Simulation summary

D1a Ni4W, uniaxial strain ε = +1% along [100] by r²SCAN → volume 11.4 Å³/atom; vs measured: unstrained Ni4W (I4/m): volume 11.67 Å³/atom (diffraction)
Pb2Cu10O4(SeO3)4Cl7 (Cm) by r²SCAN+U+rVV10 → volume 17.2 Å³/atom; vs measured: Pb2Cu10O4(SeO3)4Cl7 (C2/m): volume 17.64 Å³/atom (293 K, diffraction)
AgMnNaTe2 (Cm, monoclinic), pressure: 1 GPa by MACE-MPA-0 (machine-learned potential) → volume 27.5 Å³/atom
Cl2OPu (Immm, orthorhombic) by r²SCAN+rVV10 → volume 23.5 Å³/atom
Sn2Si5GeC2 (Cm) by GGA-PBEsol → volume 17.8 Å³/atom
C3SY6 (P21/m, monoclinic) by r²SCAN → volume 21.2 Å³/atom
Ga2NiZr (I4mm, tetragonal) by r²SCAN → volume 15.3 Å³/atom
NiRh2Sb (P4/mmm, tetragonal) by r²SCAN → volume 14.4 Å³/atom
ScTiCo (P-62m) by r²SCAN → volume 16.4 Å³/atom
dolomite-type B2BaO6Sn by r²SCAN → volume 12.9 Å³/atom
CoCuHf2Sn2 (Pmn21, orthorhombic) by r²SCAN → volume 17.9 Å³/atom
rock-salt EuS by MACE-MPA-0 (a learned potential that was trained on PBE), at its own relaxed structure and not DFT's → volume 25.1 Å³/atom; vs measured: volume 26.58 Å³/atom (diffraction)
GaNb (Cmcm, orthorhombic) by GGA-PBEsol → volume 16.2 Å³/atom
Ba2LaO6Sb (R-3, rhombohedral), under biaxial strain of -1.5% in the (0001) plane by GGA-PBEsol → volume 15.7 Å³/atom
orthorhombic O4SnW, under biaxial strain of +2.25% in the (100) plane by PET-OMAD-S (machine-learned potential) → volume 14.0 Å³/atom; vs measured: unstrained O4SnW (Pnna): volume 13.65 Å³/atom (diffraction)
CaCd2Y (Fm-3m, cubic) by r²SCAN → volume 26.6 Å³/atom
CoFe2Ni (F-43m, cubic) by r²SCAN → volume 11.3 Å³/atom
wurtzite ZnS (P63mc), +1.2% uniaxial strain along [11-20] by GGA-PBEsol → volume 19.3 Å³/atom; vs measured: unstrained ZnS (P63mc): volume 19.81 Å³/atom (diffraction)
C5Cr2Ta2Ti (R3m, rhombohedral) by r²SCAN (remark: doubtful) → volume 10.2 Å³/atom
Mn4Sb3As (P-6m2) by r²SCAN → volume 20.6 Å³/atom
Fe2K6O5 (Cm, monoclinic), uniaxial strain ε = +1.6% along [001] by HSE → volume 20.5 Å³/atom
BiO4Ta (I41/a, tetragonal) by r²SCAN → volume 13.4 Å³/atom; vs measured: BiO4Ta (Pnna): volume 13.72 Å³/atom (diffraction)
AuO48Pb16Zr15 (P1, triclinic) by r²SCAN → volume 14.5 Å³/atom
Al6MnSn2 (P-62m, hexagonal) by MACE-MPA-0 (machine-learned potential) → volume 18.4 Å³/atom
SrCa8Ir2 (C2/m) by r²SCAN → volume 34.7 Å³/atom
Br8GeK3Tl3 (R-3m, rhombohedral) by r²SCAN+rVV10 → volume 36.9 Å³/atom
Ca4RhIr (C2/c) by r²SCAN → volume 26.0 Å³/atom
CaPdAl11 (C2/m) by r²SCAN → volume 17.2 Å³/atom
CoMnTi2W4 (P21/m, monoclinic), (2+2) SL by GGA-PBEsol → volume 14.3 Å³/atom
AgAl7 (Fm-3m) by vdW-DF3-opt1 → volume 16.4 Å³/atom
Al2SSe2 (Imm2, orthorhombic) by LDA → volume 22.7 Å³/atom
BaCaNi (C2/m, monoclinic) by r²SCAN+rVV10 → volume 34.3 Å³/atom